| crystal | symmetry | system | functional | remark | result | experimental value |
|---|---|---|---|---|---|---|
| CaSc2O4 (calcium scandate) | Fd-3m, cubic | hydrogen interstitial defect (H_i) | r2SCAN with HSE06 band edges | - | transition level ε(+/-) measured from the VBM 3.94 eV; transition level ε(+/-) measured down from the CBM 1.63 eV | - |
| V3W3B8 | Pmm2 | - | r2SCAN | - | Fermi-level DOS projected onto V 3d orbitals (per eV per V atom) 0.83; Fermi-level DOS projected onto W 5d orbitals (per eV per W atom) 0.46; Fermi-level DOS projected onto B 2p orbitals (per eV per B atom) 0.067 | - |
| Ru2Rh4In5Ga | I4mm, tetragonal | - | PET-MAD-S 1.6 (machine-learned potential) | without LO-TO splitting | highest phonon wavenumber at q = 0 (without LO–TO splitting) 229 cm-1 | - |
| anti-bixbyite magnesium arsenide | - | manganese on the magnesium site (MnMg), under the most favorable growth conditions for the defect | r2SCAN with HSE06 band edges | further charges may be stable | formation energy (charge -1, Fermi level at VBM) 2.54 eV | - |
| MgCuP | P-62m, hexagonal | - | r2SCAN | - | bulk modulus 102 GPa | - |
| ScHfZr2 | P4/mmm | neutral Zr-on-Hf antisite, 32-atom cell | HSE12s | - | density of states N(E) averaged over approximately E_F ± 0.4 eV 1.150 states/eV per atom | - |
| Hf3TiZn2 | P4mm, tetragonal | - | r2SCAN | - | reflectivity for light of wavelength 450 nm 55 %; reflectivity for light of wavelength 550 nm 53 %; reflectivity for light of wavelength 633 nm 51 %; reflectivity for light of wavelength 650 nm 51 % | - |
| orthorhombic dicesium trisulfide (010)/silica(001) (P41212) interface | - | - | r2SCAN+rVV10 with HSE06 band edges | - | valence band discontinuity ΔE_v (positive if higher in Cs2S3) 3.59 eV; conduction band discontinuity ΔE_c (positive if higher in Cs2S3) -1.55 eV | - |
| largely disordered Pb3Zr/a-HfO2, with 7 O/nm² at the interface | - | - | r2SCAN with HSE06 band edges | a learned potential made the glass; doubtful | φ_Bp 3.663 eV | - |
| LaMnSi2 | Cmcm, orthorhombic | - | r2SCAN | - | net magnetic moment μ 0.00 μB/atom | saturation moment per atom = 0.45 μB (powder, 4.2 K, magnetisation extrapolated to infinite field) |
| SrRuSbO6 | P-31m, trigonal | chemically disordered alloy | r2SCAN | - | density ρ 5.28 g/cm³ | - |
| cubic Zn2Ti3O8(210) surface | - | O (out of TiO) termination above O, Zn, TiO3, Ti (out of TiO) and 3 O | r2SCAN | - | energy of occupied surface states above the valence band maximum 1.10 eV; direction-averaged surface stress (tensile positive) -0.2 N/m | - |
| FeNi12Rh5 | Cmmm, orthorhombic | - | r2SCAN | - | density of states at the Fermi level 0.88 per eV per atom | - |
| Li3Fe2(AsO4)3 | P21/c, monoclinic | - | r2SCAN+U | - | heat of formation -1.79 eV/atom | - |
| Al(001) on CaF2(111) (fluorite structure) | - | - | r2SCAN+rVV10 | this method failed a lab check: a work of adhesion's change between two substrates | work of separation 0.35 J m⁻²; work of adhesion (lesser of the work of separation and twice the metal surface energy) 0.35 J m⁻²; wetting angle θ 135 degrees | - |
| BaSr | - | slab cut parallel to the (10-10) plane, roughly 11 Å in thickness, outermost Ba sites occupied by Ca | PBEsol | - | density of states N(E) averaged over approximately E_F ± 0.2 eV 1.531 states/eV per atom | - |